Ba2SrMgTa2O9 (space group P-3m1) / a hybrid's calculation of manganese's light (HSE06 ΔSCF on r²SCAN+U's structure, scaled to measurement) / emission energy E<sub>em</sub> of Mn²⁺ 1.69 eV
ZnBiO<sub>2</sub>F (space group P4mm, No. 99), electrons in the conduction band / HSE06+SOC / absolute Seebeck coefficient S(T = 900 K) at doping level N = 1e+18 cm⁻³ -537 uV/K / absolute Seebeck coefficient S(T = 900 K) at doping level N = 1e+19 cm⁻³ -340 uV/K / absolute Seebeck coefficient S(T = 900 K) at doping level N = 1e+20 cm⁻³ -154 uV/K
MgZrZn3 (space group Cmcm), (021) surface, ending in Zn (out of ZrZn) over Zr (out of ZrZn) and Zn / r²SCAN / work function Φ 4.37 eV
Zr<sub>7</sub>Ba<sub>2</sub>O<sub>16</sub> (space group R-3, No. 148) / diffusion Monte Carlo on cohesion (with LDA's fixed nodes, against r²SCAN) / ΔE<sub>coh</sub> (DMC − DFT) 0.09 eV per atom
NbRu2Pd (space group P4/mmm) / r²SCAN / unscreened Drude plasma frequency ħω_p 6.28 eV / minimum unscreened ħω_p over polarizations 5.89 eV / lowest-energy plasmon 9.82 eV / solar absorptance α<sub>s</sub> (opaque) 33 % / daylight transmission at 10 nm thickness 8 % / spectral width of the indefinite-permittivity range 0.00 eV
KNaCdS2 (space group I-4m2) / PBEsol / min. optical phonon freq. at Γ (imag. as negative) 32.43 cm⁻¹ / average ε<sub>∞</sub> 4.753 / long-wavelength refractive index n<sub>∞</sub> averaged over polarisation directions 2.180
In<sub>4</sub>MgLa<sub>15</sub> (space group P4/mmm, No. 123) / r²SCAN / ΔH<sub>f</sub> -0.32 eV per atom
Nb<sub>4</sub>Sr<sub>5</sub>O<sub>15</sub> (space group P-3c1, No. 165) / r²SCAN / specific heat capacity at constant volume c<sub>V</sub> (T = 298 K) 0.454 J g⁻¹ K⁻¹
K2TlW2Mo2O12 (space group P-4m2) / r²SCAN / reflectance contrast between polarisations at 555 nm 5 points
C<sub>15</sub>H<sub>14</sub>Cl<sub>2</sub>CuN<sub>6</sub>O<sub>2</sub> (space group P-1, No. 2) / r²SCAN+rVV10 / elastic constant C<sub>45</sub> -0.7 GPa / elastic constant C<sub>46</sub> -0.8 GPa / elastic constant C<sub>56</sub> 0.4 GPa
NH<sub>10</sub>Fe<sub>3</sub>S<sub>2</sub>O<sub>14</sub> (space group C2, No. 5) / HSE06 / calculated VBM–CBM gap 3.65 eV
SnZnNa<sub>2</sub>S<sub>4</sub> (space group Pc, No. 7) / r²SCAN+rVV10 / ΔH<sub>f</sub> -0.98 eV per atom
Na<sub>6</sub>OTe<sub>2</sub> (space group Fm-3m, No. 225) / PBEsol / mean atomic volume 24.5 A^3/atom
film of Ir(111) on brookite-type TiO<sub>2</sub>(110) / r²SCAN+rVV10 / vertical distance across the interface 2.05 Å
BiIn<sub>2</sub>SbS<sub>2</sub> (space group Cm, No. 8), -2% uniaxial strain along [010] / rVV10 / min. optical phonon freq. at Γ (imag. as negative) 39.73 cm⁻¹
Ag2Al2SeS3 (space group C2), at 300 K / r²SCAN / ω at 50% κ<sub>ph</sub> accumulation (100 nm grains) 44 cm⁻¹ / ω at 90% κ<sub>ph</sub> accumulation (100 nm grains) 301 cm⁻¹